At the r2SCAN+U+rVV10 shifted to the HSE06 gap level, YInVCl6 in P-31c shows a refractive index at long wavelengths of 1.84, an electronic permittivity of 3.38, a refractive index at 589 nm of 1.89, a birefringence at long wavelengths of 0.003, a birefringence at 589 nm of 0.005 and a Abbe number of 23.
At the HSE06 hybrid DFT level, rhombohedral SbSiTe3 in No. 148 shows a theoretical least direct gap of 1.33 eV, a theoretical band gap with spin-orbit coupling of 0.96 eV, a density of 5.07 g/cm³ and an energy above competing phases of -11 meV/atom. In experiments on SbSiTe3 (R-3), the band gap is 0.6 eV (powder, optical absorption edge).
At the r2SCAN meta-GGA level, cubic Cs3RhH6 in No. 225 shows a distance to the next valence band of 0.00 eV.
According to r2SCAN+rVV10, a cubic BeS(110)/orthorhombic ZrO2(100) junction has a work of separation of 0.76 J/m², a shortest distance across of 1.60 Å and an interface dipole of 0.56 eV.
At the r2SCAN + spin-orbit coupling level, cubic cuprous phosphate in No. 215 (remark: The undoped crystal's own electrons and holes change the coefficient by 10 μV/K or more up to 10²¹ per cm³ at 300 K, up to 10²¹ at 600 K and up to 10²¹ at 900 K, and the second set's often at heavier doping and lower temperature too. Those values, of which some even have their sign reversed, hang on the overlap, and on giving electrons and holes the same relaxation time. r2SCAN can close a real gap. HSE06 gives these bands a gap of 1.15 eV) shows a undoped Seebeck coefficient (300 K) of 11 μV/K, a undoped Seebeck coefficient (600 K) of -3 μV/K and a undoped Seebeck coefficient (900 K) of -20 μV/K.
At the GGA-PBEsol level, orthorhombic Ba3Sr4O7 in No. 71 (-3.6% uniaxial strain along [001], other dimensions held) (remark: without LO-TO splitting) shows a top optical phonon of 451 cm-1.
According to r2SCAN+rVV10, orthorhombic Sc3GeSe2 in No. 70 has a shear modulus of 58 GPa and a Young's modulus of 142 GPa.
According to G0W0 with the Wannier-Mott model (from r2SCAN), Zn4BeS5 in I-4m2 (remark: with the binding by the Wannier-Mott model) has a theoretical optical gap by G0W0 and the Bethe-Salpeter equation of 4.02 eV and an energy of the lowest direct exciton by G0W0 and the Bethe-Salpeter equation of 4.02 eV.
According to r2SCAN meta-GGA, rhombohedral Sc3Co7Al2 in No. 166 has a resistivity times mean free path along worst axis of 28.7 ×10⁻¹⁶ Ω m².
At the r2SCAN meta-GGA level, Na3Eu(PO4)2 in C2/m shows a mean electron mass of 27.00 m_e.
According to r2SCAN+U shifted to the HSE06 gap, double perovskite La2CoRuO6 has a refractive index at long wavelengths of 2.34, an electronic permittivity of 5.50, a refractive index at 589 nm of 2.45, a birefringence at long wavelengths of 0.044, a birefringence at 589 nm of 0.125 and an onset of direct absorption at 1 per μm of 1.91 eV.
At the HSE06 hybrid DFT level, Sr3SnGe2F18 in Immm shows an energy of mixing from SrSnF6 and SrGeF6 in the Fm-3m structure of 4.074 meV/atom.
According to r2SCAN meta-GGA, cubic double perovskite Sr2GaSbO6 has an energy above hull of 6 meV/atom, a cohesive energy of 5.07 eV/atom, a density of 6.29 g/cm³ and a formation energy with spin-orbit coupling of -2.460 eV/atom. As measured, Sr2GaSbO6 (tetragonal, I4/m) has a density of 6.22 g/cm³.
According to r2SCAN meta-GGA, orthorhombic strontium selenite in No. 62 has a distance to the next valence band of 0.00 eV.
At the optB88-vdW level, the point defect Ta_Nb (12-fold site) in tetragonal Nb5Te4 in No. 87 (1 in 15) (remark: doubtful: it includes the strain energy of another functional's geometry) shows a substitution energy of 0.18 eV.
According to r2SCAN meta-GGA, a (101)-oriented tetragonal LaNi4Ge2 surface in No. 140 (10.5 Å film) has a surface energy of 1.47 J/m2.
At the r2SCAN+rVV10 level, cubic Rb2AgLuCl6 in No. 225 shows an energy above hull of 6 meV/atom, a cohesive energy of 3.88 eV/atom and a density of 3.88 g/cm³.
At the r2SCAN meta-GGA level, Rh4ZnGa2Bi in I4/mmm shows a volume of 16.7 Å³/atom.
At the r2SCAN meta-GGA level, the point defect N_O in cubic Sr3AlO in No. 221 (1 in 8) shows a substitution energy of 4.18 eV.
According to rev-vdW-DF2, monoclinic AlBN2 in No. 6 (+2.4% biaxial strain in the (100) plane) has an energy relative to the unstrained cell of 8.901 meV/atom and a mean in-plane stress, positive in tension of 6.006 GPa.
At the r2SCAN meta-GGA level, trigonal BaGaTeO6 in No. 163 shows a field gradient Vzz (Ba) of -9.93 ×10²¹ V/m², a field gradient's asymmetry (Ba) of 0.00, a quadrupole coupling size (Ba) of 56.7 MHz, a highest NQR line (Ba) of 28.3 MHz, a field gradient Vzz (Ga) of 1.32 ×10²¹ V/m² and a field gradient's asymmetry (Ga) of 0.00.
At the r2SCAN+U level, a (011)-oriented triclinic Sr2Cr3O8 surface in No. 2 (top layer O, then O and SrCr, from the bulk band edges) shows a surface ionization energy of 4.64 eV.
At the r2SCAN meta-GGA level, tetragonal Pb4SnS3Se2 in No. 139 (-2% uniaxial strain along [110]) shows a theoretical band gap of 0.29 eV.
According to r2SCAN meta-GGA, trigonal RuIrF6 in No. 149 (at 600 K) has a median free path (heat carriers) of 19 nm, a median speed (heat carriers) of 2.5 km/s and a median lifetime (heat carriers) of 6.6 ps.
At the r2SCAN meta-GGA level, rhombohedral Ag2Zn4Al in No. 166 shows a mean Bader charge (Ag) of -0.15 e, a mean Bader charge (Zn) of -0.03 e and a mean Bader charge (Al) of 0.43 e.
At the r2SCAN+rVV10 level, triclinic C17H16F2O2 in No. 2 shows an electron mass (at 24° from [1−10]) of 4.5 m_e, an electron mass (at 28° from [110]) of 17 m_e and an electron mass (at 17° from c) of 19 m_e.
At the r2SCAN+rVV10 level, monoclinic RbEuPS4 in No. 11 shows a mean Bader charge (Rb) of 0.84 e, a mean Bader charge (Eu) of 1.52 e, a mean Bader charge (P) of 1.58 e and a mean Bader charge (S) of -0.99 e.
At the r2SCAN+rVV10 level, tetragonal EuYbHg2Bi4 in No. 107 shows an electrons per atom (filled shells, Eu 5d) of 1.9, an electrons per atom (filled shells, Eu 4f) of 6.9, a band centre from the Fermi level (filled shells, Eu 4f) of -0.55 eV, an electrons per atom (filled shells, Yb 5d) of 2.0, an electrons per atom (filled shells, Yb 4f) of 13.8 and a band centre from the Fermi level (filled shells, Yb 4f) of -0.48 eV.
According to r2SCAN meta-GGA, Li6Be3(BO3)4 in P-1 has an electrons per atom (filled shells, B 2p) of 1.1, a band centre from the valence band top (filled shells, B 2p) of -4.33 eV, an electrons per atom (filled shells, O 2p) of 5.1 and a band centre from the valence band top (filled shells, O 2p) of -2.60 eV.
According to HSEsol, rhombohedral GaCrO3 in No. 148 has an energy of formation of -2.23 eV/atom.
According to r2SCAN+rVV10, monoclinic Ba6Bi2AsP in No. 14 has a distance to the next valence band of 0.00 eV.
At the r2SCAN+rVV10 level, a hexagonal YSi2(11-20)/orthorhombic CaCl2(100) junction, fit 4 (remark: this method failed a lab check: work of separation) shows a work of separation of 0.280 J/m².